DFT results

Task: estimate the r²SCAN result for monoclinic La2Y3Au4 [#14].
Answer: mean atomic volume 27 Å^3/atom

Q: What does r²SCAN give for VCo5 [Cmmm]?
A: The mean atomic volume is 11 Å^3/atom.

Q: What does EAM (force field) give for L12 Fe3Pt [Pm-3m] (+0.5% biaxial strain in the (111) plane)?
A: The mean atomic volume is 12 Å^3/atom.
In the lab, unstrained Fe3Pt (Pm-3m) shows a volume of 14.49 Å³/atom (diffraction).

Q: What does GGA-PBEsol give for hexagonal SrPdAs [#187]?
A: The mean atomic volume is 23 Å^3/atom.

Q: What does r²SCAN+U give for Ni2GaO4 [Fd-3m]?
A: The mean atomic volume is 10 Å^3/atom.

Q: What does HSE06+D3 give for monoclinic C4O2S4 [#14]?
A: The mean atomic volume is 18 Å^3/atom.
In experiments on it, the volume is 17.27 Å³/atom (293 K, diffraction).

Task: estimate the r²SCAN+U result for monoclinic MnZr2O6 [#12].
Answer: mean atomic volume 11 Å^3/atom

Q: What does GGA-PBEsol give for monoclinic Sr4Ca2SnGeTe8 [#12]?
A: The mean atomic volume is 33 Å^3/atom.

Q: What does r²SCAN give for tetragonal VNbO4 [#113]?
A: The mean atomic volume is 11 Å^3/atom.

Q: What does r²SCAN give for trigonal BaAl2Sn2O8 [#147]?
A: The mean atomic volume is 17 Å^3/atom.

Q: What does r²SCAN give for orthorhombic distrontium cerate [#55]?
A: The mean atomic volume is 16 Å^3/atom.

Task: estimate the r²SCAN result for Zr3Os3Si2B [P-62m].
Answer: mean atomic volume 15 Å^3/atom

Task: estimate the GGA-PBEsol result for PtAgF6 [R-3].
Answer: mean atomic volume 14 Å^3/atom

Task: estimate the PET-OMat-S (machine-learned potential) result for orthorhombic WTi2C3 [#38].
Answer: mean atomic volume 11 Å^3/atom

Task: estimate the r²SCAN result for monoclinic Cs2HfO2(O2) [#15].
Answer: mean atomic volume 20 Å^3/atom

Task: estimate the r²SCAN result for HgBeSe2 [Pna21].
Answer: mean atomic volume 22 Å^3/atom

Q: What does r²SCAN+rVV10 give for trigonal KAg2Cl3 [#164]?
A: The mean atomic volume is 23 Å^3/atom.

Task: estimate the r²SCAN result for HfGa7 [Fm-3m].
Answer: mean atomic volume 17 Å^3/atom

Q: What does PET-MAD-S 1.6 (machine-learned potential) give for tetragonal FrK2TaO4 [#121]?
A: The mean atomic volume is 22 Å^3/atom.

Task: estimate the r²SCAN result for rhombohedral Ni6Pd [#148].
Answer: mean atomic volume 11 Å^3/atom

Q: What does optB88-vdW give for trigonal Co2Cd2Ge [#164]?
A: The mean atomic volume is 16 Å^3/atom.

Q: What does SevenNet-0 (machine-learned potential) give for rhombohedral Pt3In2Te2 [#166]?
A: The mean atomic volume is 23 Å^3/atom.

Task: estimate the LDA result for trigonal Cd4S2SeTe [#156].
Answer: mean atomic volume 27 Å^3/atom

Q: What does r²SCAN+rVV10 give for monoclinic RbZnUTe3 [#11]?
A: The mean atomic volume is 36 Å^3/atom.

Q: What does GGA-PBEsol give for tetragonal Pt5LiAg2 [#139] (biaxially strained by -1.5% in the (001) plane)?
A: The mean atomic volume is 15 Å^3/atom.

Task: estimate the r²SCAN+rVV10 result for a randomly substituted solid solution of CdTe0.5Se0.5 [#186].
Answer: mean atomic volume 31 Å^3/atom

Q: What does r²SCAN give for tetragonal MgNbVO6 [#102]?
A: The mean atomic volume is 11 Å^3/atom.

Q: What does r²SCAN give for orthorhombic IrPd2Sb2Te [#62]?
A: The mean atomic volume is 21 Å^3/atom.

Task: estimate the PET-OMat-S (machine-learned potential) result for A15 Mo3Al [#223].
Answer: mean atomic volume 15 Å^3/atom

Task: estimate the r²SCAN result for La3InS6 [P21212].
Answer: mean atomic volume 24 Å^3/atom
In the lab, La3InS6 (P21212) shows a volume of 24.05 Å³/atom (diffraction).

Task: estimate the r²SCAN+U result for triclinic KCr2SnO8 [#1].
Answer: mean atomic volume 15 Å^3/atom

Task: estimate the HSEsol result for tetragonal Rh2NiAl [#123].
Answer: mean atomic volume 12 Å^3/atom